formula  symmetry  case  observed  functional  remark  atomic volume [Å³/atom]
rhombohedral PdNi$_{3}$Ti$_{4}$  R$\bar{3}$m  -  -  r2SCAN  -  14.0
orthorhombic ordered Cd$_{0.25}$Hg$_{0.25}$Zn$_{0.5}$S  Ama2  -  -  HSE06  -  22.7
orthorhombic Tl$_{5}$GeTe$_{4}$Br$_{2}$  Amm2  -  -  r²SCAN+rVV10  -  36.0
rhombohedral TiAlS$_{3}$  R3m  -  -  r²SCAN+rVV10  -  18.1
rhombohedral Zr$_{2}$SbS  R3m  -  -  r2SCAN  -  20.9
orthorhombic CuPtRhMn  Pmmm  -  -  r2SCAN  -  13.7
hexagonal GaW$_{2}$C  P6$_{3}$/mmc  -  -  PBEsol  -  13.1
tetragonal Al$_{4}$InCu$_{3}$La$_{2}$  P$\bar{4}$m2  -  -  r2SCAN  -  19.8
monoclinic NbGaO$_{4}$  C2/m  -  NbGaO4 (C2): volume 12.59 Å³/atom (diffraction)  r2SCAN  -  12.4
tetragonal Al$_{2}$Pd$_{3}$  I4/mmm  -  -  SCAN+rVV10  -  14.0
tetragonal VTaO$_{5}$  P4/n  -  VTaO5 (Pnma): volume 16.19 Å³/atom (diffraction)  TM  doubtful: this method may have relaxed the cell to another structure than the given one  12.7
CaF2-type NiSi$_{2}$  -  (110) plane strained biaxially by +1.5%  unstrained NiSi2 (Fm-3m): volume 13.17 Å³/atom (diffraction)  HSE06  -  13.2